Simulation summary

r²SCAN predicts that Cu9CaGe4 in No. 140 has an enthalpy of formation of -0.15 eV per atom. r²SCAN gives B3AsP2 in No. 9 a bulk elastic modulus of 160 GPa. r²SCAN+U gives MnBa3Sb2O6 in No. 164 a magnitude of the Mn spin magnetic moment with spin-orbit coupling of 4.19 μB. r²SCAN gives SnSc2O in No. 62 a total magnetic moment per atom of 0.14 μB/atom. r²SCAN gives GaPtFe2 in No. 123 an electron occupation of the 3d subshell per iron atom of 6.7, an occupied Fe 3d band center relative to the Fermi level of -3.06 eV, an electron occupation of the 5d subshell per platinum atom of 9.0, an occupied Pt 5d band center relative to the Fermi level of -4.27 eV, an electron occupation of the 4s subshell per gallium atom of 1.3 and an occupied Ga 4s band center relative to the Fermi level of -7.62 eV. self-consistent phonons (a learned potential corrected by r²SCAN, on DFT's structure as the potential relaxed it when warm) predicts that CaTaN2 in R-3m (temperature: 300) has a lowest static mode wavenumber in the superlattice at 300 K from SCPH using an r2SCAN-corrected machine-learned force field of 69 cm⁻¹, a lowest static phonon frequency among unit-cell-doubling modes at 300 K from SCPH using an r²SCAN-corrected interatomic potential of 69 cm⁻¹, a lowest static optical phonon frequency at Γ (SCPH, r²SCAN-corrected potential, 300 K) of 157 cm⁻¹, an anharmonicity measure σ including zero-point motion at 300 K from SCPH with an r2SCAN-corrected potential of 0.23, a volume at 300 K from SCPH with an r2SCAN-corrected machine-learned potential of 12.15 Å3/atom and a SCPH lattice vibrational free energy at 300 K (r2SCAN-corrected machine-learned force field) of 34.3 meV per atom. r²SCAN shifted to the HSE06 gap predicts that PaFrF6 in No. 148 has a threshold energy for direct absorption of 1 per micrometer of 6.93 eV, a calculated absorption threshold measured from the band-gap energy of 0.30 eV, a threshold energy for direct absorption of 10 per micrometer of 7.82 eV, an absorption coefficient at 589 nm from direct transitions of 0.00 per μm and a η_max of an ideal 0.5 μm thick solar cell (direct transitions only) of 0.0 %. Measurements on C2H6ClNO4S2 (P21/c) find a volume of 11.69 Å³/atom (173 K, diffraction). r²SCAN+rVV10 gives C2H6ClNO4S2 in No. 14 a V/N of 11.1 Å3/atom.